RuSiO₄ (I4₁md) by r2SCAN → V/N 9 A^3/atom
kesterite copper zinc germanium sulfide, uniaxially strained by -2% along [110] by LDA → V/N 18 A^3/atom
Co₂Cu₂Al (I4/mmm) by r2SCAN (remark: doubtful: it relaxed to a cell whose proportions differ from the given one's by over 8%) → V/N 12 A^3/atom
TiNbSn₂S₈ (P2/m) by rev-vdW-DF2 → V/N 21 A^3/atom
CsRb₂InCl₄ (P2/m) by r2SCAN → V/N 37 A^3/atom
SrCa(CO₃)₂ (Pmc2₁) by r2SCAN → V/N 12 A^3/atom; vs observed: volume 12.24 Å³/atom (diffraction)
La₁₀In₃Sb₃ (P6̄2m) by r2SCAN → V/N 34 A^3/atom
AlInGaBAs₄ (Pm) by AM05 → V/N 22 A^3/atom
RbKPdCl₄ (Pmmm) by HSE06 → V/N 32 A^3/atom
SrAcAgTe₃ (P2₁/m) by r²SCAN+rVV10 → V/N 35 A^3/atom
La₂Au₄SnBi (P3̄m1) by r2SCAN → V/N 25 A^3/atom
Sn2P2S6 (R-3) by r²SCAN+rVV10 → V/N 24 A^3/atom; vs observed: Sn2P2S6 (P21/c): volume 22.66 Å³/atom (diffraction)
LaNiO₂ (C2/m) by r²SCANh → V/N 18 A^3/atom
Cs2MoO2S2 (P21/c) by r²SCAN+rVV10 → V/N 28 A^3/atom
GdRu₂P₂ (I4/mmm) by r2SCAN → V/N 16 A^3/atom
C₂₂H₁₂S₂ (P2₁), at 4 GPa by SevenNet-0+D3(BJ) (machine-learned potential) → V/N 8 A^3/atom; vs observed: C22H12S2 (P21) at ambient pressure: volume 10.66 Å³/atom (293 K, diffraction)